MACE-MPA-0 (machine-learned potential) run on HgZn₃STe₃ [Amm2] finished: bulk modulus K = 45 GPa
SevenNet-l3i5 (machine-learned potential) run on Na₃TeO₃F₃ [R3] finished: bulk modulus K = 42 GPa
PET-MAD-S 1.6 (machine-learned potential) run on TaMoGe₂Si₂ [Amm2] finished: bulk modulus K = 162 GPa
r2SCAN run on CuSc₂B₄O₁₀ [P2₁/c] finished: bulk modulus K = 202 GPa
r2SCAN run on MgAu₅Zn₄ [P4/mmm] finished: bulk modulus K = 124 GPa
r2SCAN+rVV10 run on SrGa₂Br₆ [R3] finished: bulk modulus K = 9 GPa
r2SCAN run on Fe₂CoAl [Pmmm] finished: bulk modulus K = 162 GPa
CHGNet 0.3.0 (machine-learned potential) run on La₂Pd₂In [P4/mbm] finished: bulk modulus K = 67 GPa [experimental value: bulk modulus = 48 GPa (linear compressibilities under hydrostatic pressure)]
r2SCAN+U run on KMo₃O₆(PO₄)₂ [P2₁/m] finished: bulk modulus K = 44 GPa
r2SCAN run on Ti2TaRu3 [P4/mmm] finished: bulk modulus K = 242 GPa
r2SCAN run on Mg₄Pd₂In₃ [C2/m] finished: bulk modulus K = 66 GPa
r2SCAN run on ZrTi₃C₂ [P-3m1] finished: bulk modulus K = 133 GPa